{"compound": "AlInTe4Zn", "space_group": "I-4", "method": "HSE06", "computed band gap E_g [eV]": 2.0}
{"compound": "CrB-type NbB", "space_group": "Cmcm", "system": "+1.6% biaxial strain in the (001) plane", "method": "r²SCAN", "computed band gap E_g [eV]": 0.0, "experimental value": "unstrained NbB (Cmcm): band gap = 0 eV (a metal, no gap)"}
{"compound": "IrPdSnZr", "space_group": "F-43m", "system": "Ir-193 Mossbauer data", "method": "r²SCAN", "chemical isomer shift of Ir relative to iridium metal [mm/s]": 0.41, "Ir quadrupole splitting [mm/s]": 0.00}
{"compound": "Ba2Co2CsF11", "space_group": "I-4m2", "method": "r²SCAN+U", "average QTAIM charge of Cs [e]": 0.95, "average QTAIM charge of Ba [e]": 1.75, "average QTAIM charge of Co [e]": 1.97, "average QTAIM charge of F [e]": -0.76}
{"compound": "Ni2PtRu6", "space_group": "P-3m1", "system": "under an applied pressure of 6 GPa", "method": "r²SCAN+SOC", "atomic volume [A^3/atom]": 13}
{"compound": "B2CNi2Yb", "space_group": "I4/mmm", "system": "(100) face, 6.9 Å thick", "method": "MS0", "remark": "doubtful: it includes the strain energy of another functional's geometry", "specific surface energy [J/m²]": 2.0}
{"compound": "Mg8O16V5", "space_group": "C2/m", "system": "gap: HSE06, wavelength: 248, period: 100, width: 30, height: 150", "method": "r²SCAN with the gap of HSE06, with independent particles", "refractive index n of the film at 248 nm": 2.13, "thin-film extinction coefficient (k) at λ = 248 nm": 0.36}
{"compound": "CuIrF6", "space_group": "P-1", "method": "r²SCAN", "elastic constant C44 [GPa]": 28.4, "elastic constant C55 [GPa]": 40.9, "elastic constant C66 [GPa]": 27.7, "elastic constant C14 [GPa]": 15.1, "elastic constant C15 [GPa]": -5.9, "elastic constant C16 [GPa]": -2.4}
{"compound": "Y2Zn17", "space_group": "R-3m", "method": "r²SCAN", "frequency of the highest phonon mode [cm^-1]": 273, "average phonon frequency [cm^-1]": 141, "Debye temperature from the first moment of the phonon density of states [K]": 270, "maximum phonon gap [cm^-1]": 0, "ZPE [meV/atom]": 26.2, "c_v at 298 K [J/g·K]": 0.352}
{"compound": "C4Nb4Ta", "space_group": "I4/m", "method": "r²SCAN", "atomic volume [A^3/atom]": 12}
{"compound": "Ga2GeNa2S6", "space_group": "Fdd2", "system": "electron carriers", "method": "HSE06 with spin–orbit coupling", "Seebeck coefficient α for a doping density of 1e+18/cm³ at room temperature [μV/K]": -351, "Seebeck coefficient α for a doping density of 1e+19/cm³ at room temperature [μV/K]": -168, "Seebeck coefficient α for a doping density of 1e+20/cm³ at room temperature [μV/K]": -74, "Seebeck coefficient α for a doping density of 1e+21/cm³ at room temperature [μV/K]": -21}
{"compound": "FeGa3(001) (P4_2/mnm) covered by LaCd(100) (Pm-3m)", "method": "r²SCAN+rVV10", "remark": "this method failed a lab check: work of separation", "W_sep [J/m²]": 2.94}